Experimentally, Li4GeO4 (Cmcm) has a static permittivity of 6.99 (powder, Hakki-Coleman microwave resonator). Within PBE, orthorhombic lithium orthogermanate (space group #63) is found to have an ε(0) of 7.4.
When Co4N (Pm-3m) is measured, the ordered moment is 1.43 μB (film, for Co, 300 K, XMCD). antiperovskite tetracobalt nitride (spins alternating (111) planes) was studied in PBEsol, where its electronic DOS in a window of about ±0.4 eV centered on the Fermi energy equals 1.681 states/eV per atom and its max. atomic spin moment m_s equals 1.818 Bohr magnetons.
cadmium ejected from its lattice site in GaSb under an applied strain of −2.5% was studied in PBEsol, where its volume change due to lattice relaxation around the pair equals -19.4 Å³.
Within HSE06, monoclinic Cs3H(SH)2 (space group #12) is found to have a calculated band gap E_g of 3.76 eV.
orthorhombic Mn3FeB4 (space group #44) was studied in PBE, where its largest local moment equals 1.72 Bohr magnetons, its μ_0M_s equals 1.20 T, its magnitude of the spin polarisation P at the Fermi energy equals 18 % and its energetic preference for ferromagnetism over the lowest-lying alternative ordering equals 8 meV per magnetic atom.
LiPt2Al4 (space group R-3m) was studied in r2SCAN, where its ratio of the two largest principal plasma energies (smaller/larger) equals 1.
cubic IrPtP (space group #216) was studied in r²SCAN, from the optical spectrum, where its ħω_p (Drude) equals 4.85 eV.
tetragonal dimagnesium germanide (space group #140) was studied in PBE, where its electronic DOS in a window of about ±0.2 eV centered on the Fermi energy equals 0.394 states/eV per atom.
TiW2 (space group P-3m1) was studied in EAM (force field), where its bulk modulus B_0 equals 197 GPa.
In the lab, GdN (Fm-3m) shows a band gap of 0.95 eV (film, 95 nm, optical absorption). Within PBEsol, GdN (space group Fm-3m) (-4.5% biaxial strain in the (001) plane, other dimensions held) is found to have a calculated band gap E_g of 0.00 eV.
As measured, unstrained AlAs (F-43m) has a longitudinal speed of sound of 5.7 km/s (approximate, derived from GaAs/AlAs superlattice line frequencies with elastic model, along growth axis, Raman folded acoustic phonons). As measured, unstrained AlAs (sphalerite, F-43m) has a Debye temperature of 417 K. aluminium arsenide (-0.75% biaxial strain in the (110) plane) was studied in PBEsol, where its longitudinal wave speed c_L in a polycrystal equals 5.864 km s⁻¹, its polycrystalline transverse sound velocity equals 3.260 km s⁻¹ and its θ_D from the mean sound velocity equals 381.9 K.
monoclinic Tl2Hg3Ge2Se8 (space group #5) was studied in r²SCAN+rVV10, where its enthalpy of formation equals -0.35 eV per atom.
tetragonal Sr2TiO3F2 (space group #129) was studied in HSE06, where its calculated minimum direct band gap equals 4.71 eV.
Within HSE06@PBE, K2NiF4-type Ba2ZrO4(001) surface (20.2 Å film) is found to have a surface electron affinity of 0.82 eV.
As measured, unstrained CaS (Fm-3m) has a smallest direct gap of 5.3 eV. Within HSE06@PBE, B1 calcium monosulfide (+2.4% uniaxial strain along [001]) is found to have a calculated min. direct gap of 4.391 eV.
In experiments on unstrained In2O3 (Ia-3), the refractive index is 2.093 (at 589.3 nm, minimum-deviation prism). In experiments on unstrained In2O3 (bixbyite, Ia-3), the electronic permittivity is 4.6. Within r2SCAN, corundum-type indium sesquioxide (+1.5% shear strain between [1-100] and [0001]) is found to have a wavenumber of the lowest-lying optical phonon at the Brillouin zone centre (negative if imaginary) of 127.3 cm^-1, a mean electronic dielectric constant ε_∞ of 4.473 and a n_avg (long-wavelength limit, mean over directions) of 2.115.
Within PBEsol, orthorhombic tantalum monoarsenide (space group #43) is found to have a shear modulus (VRH average) of 105.3 GPa, an aggregate Young's modulus Y (VRH) of 267.0 GPa, a highest zone-center phonon frequency of the computed cell of 283.6 cm^-1, a Hill-averaged Poisson ratio of 0.268, a longitudinal wave speed c_L in a polycrystal of 5.166 km s⁻¹ and a polycrystalline transverse sound velocity of 2.909 km s⁻¹.
Experimentally, TiAl3 (I4/mmm) has a resistivity of 20 μΩ cm (film, approximate value). Within PBEsol, D022 TiAl3 (space group I4/mmm) (+1.5% biaxial strain in the (001) plane, other dimensions held) is found to have a wavenumber of the lowest-lying optical phonon at the Brillouin zone centre (negative if imaginary) of 195.3 cm^-1, a phonon-limited basal-plane resistivity at 300 K of 11.40 μΩ-cm, a c-axis resistivity due to electron-phonon scattering at 300 K of 11.95 μΩ-cm, an electron-phonon coupling constant λ of 0.176 and an electron mean free path at 300 K of 13.39 nm.
Within r2SCAN, Lu6FeBi2 (space group P-62m) is found to have a density of 10.80 g/cm^3, a formation energy with respect to competing phases of -19 meV/atom, a cohesive energy (E_coh) of 4.35 eV per atom and a N(E_F) of 0.58 per eV per atom.
indium mononitride(10-10) surface (12.4 Å film) was studied in r2SCAN, where its mean nearest-neighbor separation equals 2.114 Å, its film thickness (nucleus to nucleus) equals 10.25 Å and its closest atom–atom distance equals 2.044 Å.
In the lab, Mo0.5W0.5Se2 (monolayer, P63/mmc) shows an optical gap of 1.57 eV (monolayer, 300 K, photoluminescence). Within HSE06, monoclinic WMoSe4 (space group #8) is found to have a calculated band gap E_g of 1.45 eV.
Within r2SCAN, D03 FeCo3 is found to have a largest local moment of 2.94 Bohr magnetons, a μ_0M_s of 2.24 T, a magnitude of the spin polarisation P at the Fermi energy of 71 % and an energetic preference for ferromagnetism over the lowest-lying alternative ordering of 267 meV per magnetic atom.
rhombohedral germanium carbide (space group #166) (+1% uniaxial strain along [1-100]) was studied in r²SCAN+D3(BJ) (remark: doubtful), where its CBM effective mass equals 0.30 mₑ.
hexagonal KNa (space group #194) was studied in r2SCAN, where its enthalpy of formation equals 0.01 eV per atom.